A15 triniobium aluminide (Pm$\bar{3}$n, No. 223) / BEEF-vdW / formation energy per atom -0.19 eV atom⁻¹ [measured: formation enthalpy = -0.2 eV/atom (powder, 298 K, Knudsen effusion vapour pressure)]
Ca2Ni3ZnGe4 (P-4m2) / r2SCAN meta-GGA / formation energy per atom -0.50 eV atom⁻¹
Os2Si3 (Pbcn) / DFT (PBE) / formation energy per atom -0.44 eV atom⁻¹ [measured: formation enthalpy = -0.429 eV/atom (298 K)]
BaMg$_{2}$Cu$_{2}$ (I4/mmm, No. 139) / r2SCAN meta-GGA / formation energy per atom 0.00 eV atom⁻¹